Simulation summary

With HISS+SOC, we obtain for Pd2CuSn2 in P-3m1 a mean atomic volume of 18.3 Å3/atom.
With r²SCAN+U, we obtain for Li2FeRh3O8 in R-3m a mean atomic volume of 10.8 Å3/atom.
Calculations on Au1 Pd1 Sc2 in No. 225 with r²SCAN yield a mean atomic volume of 18.6 Å3/atom.
Calculations on CrFe5Al4 in P4/mmm (+0.75% uniaxial strain along [001]) with PBEsol yield a mean atomic volume of 11.3 Å3/atom.
Measurements on Li3SbO4 (P2/c) find a volume of 9.49 Å³/atom (293 K, diffraction). With r²SCAN, we obtain for Li3SbO4 in P2/c a mean atomic volume of 9.4 Å3/atom.
Calculations on trivanadium heptaoxide (V3O7) in No. 15 with r²SCAN+U yield a mean atomic volume of 12.2 Å3/atom.
With HSEsol, we obtain for MgCdGe2P4 in I-4 a mean atomic volume of 21.7 Å3/atom.
Calculations on Al1 Co2 Nb1 Ru4 in No. 25 with SevenNet-0 (machine-learned potential) (remark: doubtful: it relaxed to a cell whose proportions differ from the given one's by over 8%) yield a mean atomic volume of 13.6 Å3/atom.
With PET-MAD-S 1.6 (machine-learned potential), we obtain for Co1 Mo2 Rh1 in No. 47 a mean atomic volume of 13.7 Å3/atom.
With r²SCAN+rVV10, we obtain for C9H18N2O3S in P-1 a mean atomic volume of 8.5 Å3/atom.
With HISS, we obtain for Mg2 Se1 Te2 Zn1 in No. 119 a mean atomic volume of 29.3 Å3/atom.
With r²SCAN+rVV10, we obtain for C14H18Cl2N2S2 in P21/c a mean atomic volume of 10.9 Å3/atom.
Calculations on Ce1 Fe1 Si2 in No. 63 with LDA yield a mean atomic volume of 16.0 Å3/atom.
With r²SCAN, we obtain for Ir4 Re3 in No. 176 a mean atomic volume of 14.3 Å3/atom.
Calculations on ordered Ti2PtSi1.5Ge0.5 in No. 38 with MACE-MPA-0 (machine-learned potential) yield a mean atomic volume of 14.9 Å3/atom.
With r²SCAN, we obtain for C1 Ni2 Ru1 Sc1 in No. 123 a mean atomic volume of 12.0 Å3/atom.
Calculations on Ba2 H6 Pt1 in No. 64 with r²SCAN yield a mean atomic volume of 14.5 Å3/atom.
With PBEsol, we obtain for Ga5Al2P3Sb4 in R3m (+1.5% biaxial strain in the (0001) plane) a mean atomic volume of 25.5 Å3/atom.
Calculations on Co7Pt3 in C2/m with r²SCAN yield a mean atomic volume of 12.4 Å3/atom.
Calculations on MgRuGa in Amm2 with r²SCAN yield a mean atomic volume of 15.0 Å3/atom.
Calculations on Cl4 Ge2 H2 in No. 14 with MACE-MPA-0+D3(BJ) (machine-learned potential) (remark: doubtful: it relaxed to a cell whose proportions differ from the given one's by over 8%) yield a mean atomic volume of 23.3 Å3/atom.
Calculations on As2 B3 Sb1 in No. 119 (at a pressure of 5 GPa) with rMS-RPBEl yield a mean atomic volume of 14.8 Å3/atom.
Calculations on Cd1 In2 O6 Pb1 in No. 146 with r²SCAN yield a mean atomic volume of 13.3 Å3/atom.
Calculations on Ca5 Mg4 Y1 in No. 47 with r²SCAN yield a mean atomic volume of 32.7 Å3/atom.